Benchmark for orthorhombic NaTaO3 (Pnma)

### Volume
| source | value | notes |
|---|---|---|
| expt. | 12.54 Å³/atom | diffraction |
| LDA | 11.33 Å³/atom | calculated |
| PET-OMAD-S (machine-learned potential) | 11.79 Å³/atom | calculated |
| MACE-MPA-0+D3(BJ) (machine-learned potential) | 11.86 Å³/atom | calculated |
| PET-OMat-S (machine-learned potential) | 12.13 Å³/atom | calculated |
| MACE-MPA-0 (machine-learned potential) | 12.15 Å³/atom | calculated |
| PBEsol | 11.78 Å³/atom | calculated |
| r2SCAN | 11.7 Å³/atom | calculated |
| HSE06 | 11.75 Å³/atom | calculated |
| SevenNet-0 (machine-learned potential) | 12.15 Å³/atom | calculated |
| PBE | 12.13 Å³/atom | calculated |
| PBE0 | 11.75 Å³/atom | calculated |
| PET-OMAD-S+D3(BJ) (machine-learned potential) | 11.51 Å³/atom | calculated |
| PET-MAD-S 1.6 (machine-learned potential) | 11.7 Å³/atom | calculated |

### Band gap
| source | value | notes |
|---|---|---|
| expt. | 4.1 eV | orthorhombic, direct |
| expt. | 4.0 eV | perovskite, powder, diffuse reflectance |
| expt. | 3.96 eV | perovskite |
| LDA | 2.64 eV | calculated |
| WC | 2.69 eV | calculated |
| HSE06@PBE | 4.51 eV | calculated |
| PBE | 2.62 eV | calculated |
| DD-r2SCANH with spin-orbit coupling | 4.85 eV | calculated |
| PBEsol | 2.64 eV | calculated |
| GLLB-SC | 4.95 eV | calculated |
| DD-RSH-CAM with spin-orbit coupling | 5.24 eV | calculated |
| PBE0 | 4.93 eV | calculated |
| HSE06 | 4.21 eV | calculated |
| G0W0 with spin-orbit coupling | 4.51 eV | calculated |
| r2SCAN | 3.23 eV | calculated |